Calculated properties

Calculations on monoclinic Be2Bi3PSi2 in C2 with DFT-PBEsol yield a mean atomic volume of 23.7 Å³/atom.
Calculations on tetragonal Ba2Pt in P42/mnm with DFT-r2SCAN yield a mean atoms-in-molecules (AIM) basin volume for Ba of 41.3 Å^3 and a mean atoms-in-molecules (AIM) basin volume for Pt of 48.4 Å^3.
Calculations on positive charge carriers (holes) in rhombohedral B2Ba2MgO6 in R-3m with r2SCAN with spin–orbit coupling yield a largest ratio of power factor to scattering time at 300 K of 6.5 ×10¹⁰ W/(m K² s), a largest ratio of power factor to scattering time at 600 K of 15 ×10¹⁰ W/(m K² s) and a largest ratio of power factor to scattering time at 900 K of 26 ×10¹⁰ W/(m K² s).
Calculations on MgCd3S4 in P-43m with r2SCAN+rVV10 yield an upper limit of the phonon spectrum of 371 cm⁻¹, an ω_LO,max at Γ of 369 cm⁻¹, an arithmetic mean of the phonon frequencies of 194 cm⁻¹, a Debye temperature θ_D from the average phonon frequency of 372 K, a largest gap in the phonon spectrum of 55 cm⁻¹ and a zero-point energy correction of 36.1 meV/atom.
With r2SCAN+rVV10, we obtain for monoclinic As4Mg2Sr3 in C2/m a principal EFG component V_zz at the Mg site of -0.61 ×10²¹ V/m², a Mg-site field-gradient asymmetry parameter of 0.79, a magnitude of e²qQ/h at the Mg site of 2.94 MHz and a highest nuclear quadrupole resonance frequency of magnesium of 0.805 MHz.
With TM, we obtain for the (1 0 0) tetragonal MoNNb surface in P4/nmm (film thickness 6.1 Å) a vacuum work function of 3.72 eV.
With DFT-r2SCAN, we obtain for WMoO6 in P21/c a pressure derivative of the band gap of 146 meV/GPa, a theoretical volume deformation potential of the band gap a_V of -6.60 eV, a theoretical derivative of the smallest direct gap with respect to ln V of -7.24 eV and a bulk modulus of 45.2 GPa.
With r2SCAN+rVV10 with HSE06 band edges, we obtain for bcc Ta(110) on tetragonal Si3Ge(112) [diamond structure (110)] (remark: this method failed a lab check: a barrier's change between two metals on one substrate) a barrier height Φ_Bn of 0.401 eV and a barrier height Φ_Bp of 0.424 eV.
Calculations on rhombohedral BaIn2Sn9 in R-3m with DFT-r2SCAN yield an Im ε_inter at ħω = 0.5 eV of 139, an Im ε_inter at ħω = 0.75 eV of 92, an Im ε_inter at ħω = 1 eV of 71, an Im ε_inter at ħω = 1.25 eV of 51, an Im ε_inter at ħω = 1.5 eV of 38 and an Im ε_inter at ħω = 2 eV of 25.
Calculations on a hydrogen interstitial defect adjacent to a hafnium-site vacancy in zircon-type hafnium orthosilicate with DFT-HSE06 yield an E_bind (positive means attraction) for neutral defects of 6.38 eV.
Experiment gives Fe3Ge (Fm-3m) a saturation moment per atom of 1.323 μB (saturation magnetisation). With DFT-r2SCAN, we obtain for cubic Fe3Ge in Fm-3m a saturation magnetization of 1.76 T and a spin polarisation at the Fermi level of -47 %.
With DFT-r2SCAN, we obtain for orthorhombic Au3Ga in Cmcm a total DOS at the Fermi energy calculated with SOC of 0.24 per eV per atom.